Crystal, Symmetry, System, observed, Functional, Remark, Theoretical energy band gap [eV]
orthorhombic GeSe, -, "(001) plane strained biaxially by -1.5%, remaining dimensions unchanged", "unstrained GeSe (Pnma): band gap = 1.0 eV (single crystal, optical absorption)", optB86b-vdW, -, 0.7
PtSSe, Cm, -, -, HSE06+D3(BJ), doubtful: the gap is so narrow that the bands may be crossed or inverted, 0.1